Computed values

| Crystal | Symmetry | experimental value | Theory | Cell volume per atom [Å³/atom] |
|---|---|---|---|---|
| K4B2O5 | C2/c | - | r²SCAN | 15.2 |
| triclinic H5K4O16PS3 | P1 | - | r²SCAN | 13.3 |
| orthorhombic Ga4Sb2SnTe | Fmm2 | - | PBEsol | 29.1 |
| tetragonal Al3As4Ga | I-42m | - | HSE06 | 22.9 |
| orthorhombic BaLu2O4 | Cmcm | - | r²SCAN+rVV10 | 14.8 |
| Nd2(C2O4)3·6H2O | P-1 | volume 10.37 Å³/atom (293 K, diffraction) | r²SCAN+rVV10 | 10.0 |
| monoclinic FIMn | P2_1/c | - | r²SCAN+U+rVV10 | 23.9 |
| rhombohedral Ge3I8Sn | R-3m | - | r²SCAN+rVV10 | 37.1 |